Calculated properties

Q: What does r²SCAN give for tetragonal Ba2CaPt4Sn3 (space group #115)?
A: The energy above the ground-state hull is 69 meV atom⁻¹, the energy of cohesion is 4.75 eV/atom, the electronic density of states at the Fermi level N(EF) is 0.61 per eV per atom, the unrenormalised electronic heat capacity coefficient is 14.4 mJ/(mol K²), the theoretical density is 9.66 g/cc and the formation energy with SOC is -0.849 eV/atom.

Q: What does r²SCAN give for SC16 gallium monoarsenide (GaAs) (space group #205)?
A: The average atomic volume at 300 K is 21.28 A^3/atom, the mass density at 300 K is 5.64 g/cc, the bulk modulus K0 in the static approximation is 68 GPa, the modulus of hydrostatic compression at a temperature of 0 K is 67 GPa, the modulus of hydrostatic compression at a temperature of 300 K is 66 GPa and the Cp at 300 K is 47.2 J/(mol K).
Measurements on GaAs (F-43m) find a volume of 22.59 Å³/atom (diffraction) and a bulk modulus of 78 GPa (single crystal, undoped, ultrasound). Measurements on GaAs (zinc-blende, F-43m) find a density of 5.317 g/cm³ (X-ray density from lattice constant). Measurements on GaAs (zincblende, F-43m) find a heat capacity of 50.6 J/(mol K) (300 K).

Task: estimate the r²SCAN result for BaSb2B4O12 (space group C2/c).
Answer: heat capacity Cv at 50 K 48 J/(mol K), heat capacity Cv at 100 K 118 J/(mol K), heat capacity Cv at 200 K 220 J/(mol K), heat capacity Cv at 298 K 289 J/(mol K), heat capacity Cv at 600 K 395 J/(mol K) and heat capacity Cv at 1000 K 441 J/(mol K)

Q: What does PBEsol+DMFT give for tetragonal ScRhGa5 (space group #123)?
A: The Sommerfeld coefficient γ is 4.886 mJ/(mol K²).

Q: What does r²SCAN give for tetragonal NiRhIrPd (space group #99)?
A: The energy above the ground-state hull is 51 meV atom⁻¹, the energy of cohesion is 5.30 eV/atom, the electronic density of states at the Fermi level N(EF) is 1.01 per eV per atom, the unrenormalised electronic heat capacity coefficient is 9.56 mJ/(mol K²), the theoretical density is 14.25 g/cc and the formation energy with SOC is 0.022 eV/atom.

Task: estimate the r²SCAN result for monoclinic Ca16Mg12Pd (space group #8).
Answer: energy above the ground-state hull 72 meV atom⁻¹, energy of cohesion 2.07 eV/atom, electronic density of states at the Fermi level N(EF) 0.74 per eV per atom, unrenormalised electronic heat capacity coefficient 50.5 mJ/(mol K²) and theoretical density 1.85 g/cc

Q: What does r²SCAN give for orthorhombic V5GaC2 (space group #71)?
A: The energy above the ground-state hull is 48 meV atom⁻¹, the energy of cohesion is 5.66 eV/atom, the electronic density of states at the Fermi level N(EF) is 0.39 per eV per atom, the unrenormalised electronic heat capacity coefficient is 7.28 mJ/(mol K²) and the theoretical density is 6.39 g/cc.

Task: estimate the r2SCAN, harmonic result for half-Heusler TiFeSb.
Answer: edge wavenumber ratio ν_high/ν_low for the first gap in the r2SCAN lattice vibration spectrum (1 in the absence of a gap) 1.06, E_ZPE (r2SCAN) 34.2 meV atom⁻¹ and DFT (r2SCAN) vibrational entropy at T = 298 K 91.5 J/(mol K)

Q: What does PBEsol+DMFT give for Ni2AgSn4 (space group R-3m)?
A: The Sommerfeld coefficient γ is 6.769 mJ/(mol K²).

Q: What does PBEsol+DMFT give for the (110) tetragonal Rh4Co surface (space group #87) (4.2 Å thick film)?
A: The Sommerfeld coefficient γ is 75.50 mJ/(mol K²).

Task: estimate the r2SCAN+rVV10 result for glassy titanium bismuth lead oxide (Ti0.65Bi0.2Pb0.15O1.75) (remark: a learned potential made the glass).
Answer: vibrational entropy at 300 K 2.62 k_B per atom and zero point energy EZP 65.5 meV atom⁻¹

Q: What does GGA-PBEsol give for orthorhombic WMo2Si6 (space group #21)?
A: The lowest Γ-point phonon frequency excluding acoustic modes (imaginary reported as negative) is 169.6 cm-1, the average linear CTE at 300 K is 6.872 ppm/K, the Grüneisen γ(300 K) is 1.759, the heat capacity Cp at 300 K is 192.51 J/(mol K) and the absolute entropy at 298.15 K is 184.86 J/(mol K).

Task: estimate the PBEsol+DMFT result for tetragonal Ag2Co5 (space group #139).
Answer: Sommerfeld coefficient γ 150.08 mJ/(mol K²)

Task: estimate the r²SCAN result for BaAuGa2 (space group Cmcm).
Answer: energy above the ground-state hull 65 meV atom⁻¹, energy of cohesion 3.37 eV/atom, electronic density of states at the Fermi level N(EF) 0.40 per eV per atom, unrenormalised electronic heat capacity coefficient 3.76 mJ/(mol K²), theoretical density 7.92 g/cc and formation energy with SOC -0.599 eV/atom

Q: What does r²SCAN give for CaRh4B (space group P6/mmm)?
A: The energy above the ground-state hull is 78 meV atom⁻¹, the energy of cohesion is 5.38 eV/atom, the electronic density of states at the Fermi level N(EF) is 0.92 per eV per atom, the unrenormalised electronic heat capacity coefficient is 12.96 mJ/(mol K²) and the theoretical density is 8.47 g/cc.

Task: estimate the r²SCAN result for tetragonal V4FePt5 (space group #123).
Answer: energy above the ground-state hull 61 meV atom⁻¹, energy of cohesion 5.74 eV/atom, electronic density of states at the Fermi level N(EF) 0.56 per eV per atom, unrenormalised electronic heat capacity coefficient 13.2 mJ/(mol K²), theoretical density 14.67 g/cc and formation energy with SOC -0.562 eV/atom

Q: What does PBEsol+DMFT give for VMo2 (space group P-3m1)?
A: The Sommerfeld coefficient γ is 4.470 mJ/(mol K²).

Q: What does r²SCAN give for monoclinic BeCuInSe3 (space group #8)?
A: The lowest Γ-point phonon frequency excluding acoustic modes (imaginary reported as negative) is 58.15 cm-1, the average linear CTE at 300 K is 8.524 ppm/K, the Grüneisen γ(300 K) is 0.981, the heat capacity Cp at 300 K is 137.70 J/(mol K) and the absolute entropy at 298.15 K is 203.34 J/(mol K).

Q: What does r2SCAN, harmonic give for rhombohedral CaLa3Rh4O14 (space group #166)?
A: The edge wavenumber ratio ν_high/ν_low for the first gap in the r2SCAN lattice vibration spectrum (1 in the absence of a gap) is 1.01, the E_ZPE (r2SCAN) is 61.2 meV atom⁻¹ and the DFT (r2SCAN) vibrational entropy at T = 298 K is 451 J/(mol K).

Task: estimate the PBEsol+DMFT result for Ru2Ni3Al5 (space group Cmmm).
Answer: Sommerfeld coefficient γ 15.08 mJ/(mol K²)

Task: estimate the PBEsol+DMFT result for La2NiZnC (space group P4/mmm).
Answer: Sommerfeld coefficient γ 9.015 mJ/(mol K²)

Task: estimate the PBEsol+DMFT result for Mn4SnC2As (space group P-6m2) (remark: not the ground state).
Answer: Sommerfeld coefficient γ 64.392 mJ/(mol K²)

Q: What does r2SCAN+DMFT at 600 K with a fixed double counting give for rhombohedral Co4GaGe3 (space group #146)?
A: The magnetic-ion share of the DMFT DOS at the gap edge where that share is smaller (0 if gapless or if a wide band sets the gap) is 0.00 % and the electronic heat capacity coefficient by DMFT is 28.24 mJ/(mol K²).

Task: estimate the PET-OMAD-S (machine-learned potential) result for Ge3TiO8 (space group Pmmm).
Answer: lowest Γ-point phonon frequency excluding acoustic modes (imaginary reported as negative) 112.0 cm-1, average linear CTE at 300 K 6.306 ppm/K, Grüneisen γ(300 K) 1.336, heat capacity Cp at 300 K 215.3 J/(mol K) and absolute entropy at 298.15 K 181.8 J/(mol K)